Computed values

VRu₅Ga₄ (space group P4/mmm, No. 123) was studied in r2SCAN meta-GGA, where its net magnetization equals 0.00 μB per atom.
Mn4NiAl5 (space group P4/mmm) (-1% biaxial strain in the (100) plane) was studied in r2SCAN meta-GGA, where its net magnetization equals 1.05 μB per atom. As measured, unstrained Ni0.2Mn0.8Al (alloy, Pm-3m) has a saturation moment per atom of 0.62 μB (4 K, vibrating sample magnetometry).
Within MVS, GdBr2I (space group Cmcm) is found to have a net magnetization of 1.75 μB per atom.
Ba3GeO (space group R-3) was studied in r2SCAN meta-GGA (remark: the magnetic order is undecided), where its net magnetization equals 0.00 μB per atom.
Within r2SCAN+rVV10, Rb₃SeS₄ (space group C2, No. 5) is found to have a net magnetization of 0.00 μB per atom.
Within AM05, CoNi₅ (space group P4/mmm, No. 123) (biaxially strained by +1% in the (001) plane) is found to have a net magnetization of 0.79 μB per atom.
Within rVV10, OsS2Cl12 (space group C2/m) (on the lattice of OsS2Br12) is found to have a net magnetization of 0.13 μB per atom.
Within HSE06 hybrid DFT, PrPaC₂ (space group R3̄m, No. 166) (remark: 4f moments left out) is found to have a net magnetization of 0.00 μB per atom.
Mn₄Pd₅Pt₄ (space group I4/m, No. 87) was studied in r2SCAN meta-GGA, where its net magnetization equals 0.00 μB per atom.
Within HSE06 hybrid DFT, IrCo₂AlGa₂ (space group I4mm, No. 107) is found to have a net magnetization of 0.35 μB per atom.
Within r2SCAN+U, Mg₁₃Ni₁₀O₂₄ (space group P1̄, No. 2) (remark: the magnetic order is undecided) is found to have a net magnetization of 0.21 μB per atom.
MgNi(OH)₂Cl₂ (space group P3m1, No. 156) was studied in r2SCAN+U+rVV10, where its net magnetization equals 0.25 μB per atom.